First-principles data

η-N₃Ta₂ (space group Pnma), electrons by r2SCAN+SOC (remark: The undoped crystal's own electrons and holes change the coefficient by 10 μV/K or more up to 10²¹ per cm³ at 300 K, up to 10²¹ at 600 K and up to 10²¹ at 900 K, and the second set's often at heavier doping and lower temperature too. Those values, of which some even have their sign reversed, hang on the overlap, and on giving electrons and holes the same relaxation time. r2SCAN can close a real gap. HSE06 gives these bands no gap) => S at carrier concentration 1e+18 cm⁻³ and T = 900 K 17 μV/K, S at carrier concentration 1e+19 cm⁻³ and T = 900 K 17 μV/K, S at carrier concentration 1e+20 cm⁻³ and T = 900 K 17 μV/K, S at carrier concentration 1e+21 cm⁻³ and T = 900 K 19 μV/K
bismuth selenite (Bi₂(SeO₃)₃) (space group P2₁/c), Bi self-interstitial, in the growth limit that most favours this defect by r2SCAN with HSE06 band edges (remark: further charges may be stable) => formation energy (charge +3, Fermi level at VBM) -4.08 eV, formation energy (charge +2, Fermi level at VBM) -1.21 eV, formation energy (charge +1, Fermi level at VBM) 1.10 eV, formation energy (charge 0, Fermi level at VBM) 4.19 eV, formation energy (charge -1, Fermi level at VBM) 6.55 eV, formation energy (charge -2, Fermi level at VBM) 10.22 eV
Ti4CoN2 (space group Cmcm) by r2SCAN meta-GGA => shortest Ti–N bond length 2.08 Å, shortest Ti–Co bond length 2.38 Å
amorphous Ga0.7Ti0.3O1.65 on InGaAs2 by dielectric-dependent PBE0 (remark: a learned potential made the glass; this method failed its lab check) => calculated band-gap energy of the gate insulator 5.224 eV
O₆ScVY₂ (space group R3) by r2SCAN+U => net magnetic moment μ 0.0 μB/atom
Rb2S3 (space group Cmc21) by r2SCAN+SOC => intrinsic a-axis thermopower at 900 K -924 μV/K, undoped b-axis Seebeck coefficient at 900 K -591 μV/K, intrinsic Seebeck coefficient along the c axis at 900 K -775 μV/K
IrO₆SbSr (space group P3̄1c) by r2SCAN meta-GGA => C11 223 GPa, C12 120 GPa, C13 58.4 GPa, C33 102 GPa, C44 40.0 GPa, C15 15.1 GPa
MgAu2F8 (space group I-4) by r2SCAN meta-GGA => atomic volume 14 Å³/atom [experiment: MgAu2F8 (P21/c): volume = 14.02 Å³/atom (diffraction)]
Hf₅In₂Ti (space group I4/mmm) by r2SCAN meta-GGA => Hf 5d partial density of states at the Fermi level per eV per Hf atom 0.85, Ti 3d partial density of states at the Fermi level per eV per Ti atom 0.82, In 5s partial density of states at the Fermi level per eV per In atom 0.045, In 5p partial density of states at the Fermi level per eV per In atom 0.31
BiO₅SiTi (space group P2₁/c) by r2SCAN+U+rVV10 => theoretical density 5.85 g cm⁻³, E_compound − E_competing phases 101 meV/atom
Dy₂OS₂ (space group Pnma), S on the O site, in the growth limit that most favours this defect by r2SCAN with HSE06 band edges (remark: further charges may be stable) => formation energy (charge 0, Fermi level at VBM) 1.80 eV
Cd₃Mg₂Te₆Zn (space group Cm), neutral Zn on the Mg site (site 2 of 2), 36-atom host supercell, chemical potentials taken from the elemental phases by r2SCAN meta-GGA => ΔE_f 1.1 eV
Al₂MgSe₄ (space group I4̄) by r2SCAN and r2SCAN+rVV10 => optical dielectric constant 4.99, ionic dielectric constant ε_ion 2.43, refractive index 2.23, birefringence 0.033, optical reflectivity at photon energies below E_g 0.145, α_el 24.0 Å³ per formula unit
InSn₂Y (space group I4/mmm) by r2SCAN meta-GGA => mean Bader basin volume V_Bader of Y 17.3 Å³, mean Bader basin volume V_Bader of In 25.9 Å³, mean Bader basin volume V_Bader of Sn 29.2 Å³
W2RuCuAl4 (space group Pmm2), Zn substituting for Al (next to 6 Al, 2 Cu and 4 W), 1 in 16 by HSE06 hybrid DFT (remark: doubtful: the cells may differ in a second way, such as a distortion that only some of them made, so their differences needn't come from the stated change) => density of states N(E) averaged over approximately E_F ± 0.4 eV 0.342 states/eV per atom
InO₆SbTi (space group P3̄1c), holes by r2SCAN+SOC (remark: The holes are so heavy that they may hop rather than move in bands, which the calculation assumes) => S at carrier concentration 1e+18 cm⁻³ and T = 900 K 898 μV/K, S at carrier concentration 1e+19 cm⁻³ and T = 900 K 700 μV/K, S at carrier concentration 1e+20 cm⁻³ and T = 900 K 501 μV/K, S at carrier concentration 1e+21 cm⁻³ and T = 900 K 302 μV/K
CuPSiZr (space group P4/nmm) by r2SCAN meta-GGA => compressive thermal stress along a per unit temperature rise in a fixed cell at 300 K 4.4 MPa/K, ∂P_b/∂T at constant strain at 300 K 4.4 MPa/K, temperature derivative of thermal pressure in the c direction at 300 K 4.1 MPa/K
BaO₅PtY₂ (space group P4/mbm), calculated at 300 K by r2SCAN meta-GGA => lattice thermal conductivity κ_L in the a direction 2.9 W/(m·K), lattice thermal conductivity along the b axis 2.9 W/(m·K), κ_ph ∥ c 3.9 W/(m·K)
Ag₄GaY₅ (space group P4/mmm) by r2SCAN meta-GGA => atomic volume 24 Å³/atom
alpha-lead(II) oxide, O-site C, in the growth limit that most favours this defect by r2SCAN+rVV10 with HSE06 band edges (remark: further charges may be stable) => defect formation energy at mid-gap 4.27 eV
La4Ir6O19 (space group I23) by HSE06 hybrid DFT => calculated band gap E_g 0.7 eV
CoGaLa₂ (space group P2₁/m) by r2SCAN meta-GGA => fractional change in magnetic moment per fractional change in volume 1.88, bulk modulus under hydrostatic loading 42.5 GPa
Ba2AlRuO6 (space group R-3m) by r2SCAN meta-GGA => upper limit of the phonon spectrum 754 cm-1, average phonon wavenumber 335 cm-1, equivalent Debye temperature for the first phonon frequency moment 642 K, widest gap in the phonon density of states 53 cm-1, phonon zero-point energy E_ZP 62.3 meV/atom, specific heat c_v at 298 K 0.393 J/g·K
Cu₄IrY (space group F4̄3m) by r2SCAN meta-GGA => calculated energy gap including spin-orbit interaction 0.00 eV